Computed values

When Pb5CdS6 (space group P-3m1) is calculated with HISS+SOC, the computed band gap is 0.7 eV.

When CuCr4VSe8 (space group F-43m, No. 216) is calculated with HSE06, the computed band gap is 0.9 eV.

We ran HSE06 on Ta5V5Ru2 (space group Pmmm, No. 47) (m/n superlattice, m = 1, n = 1) and found that its computed band gap is 0.0 eV.

When europium(II) molybdate (space group I41/a, No. 88) is calculated with r2SCANh, the computed band gap is 0.7 eV.

We ran HSE06 on SbTeAt (space group P3m1, No. 156) and found that its computed band gap is 1.0 eV.

We ran HSE06 on Zn3Ga2Te6 (space group C2, No. 5) and found that its computed band gap is 1.5 eV. Experimentally, Zn3Ga2Te6 (alloy, F-43m) has a band gap of 1.53 eV (300 K, handbook value).

When YBiO4 (space group P2/c, No. 13) is calculated with HISS, the computed band gap is 2.9 eV.

When ZnSnF4 (space group P1, No. 1) is calculated with r2SCAN, the computed band gap is 3.8 eV.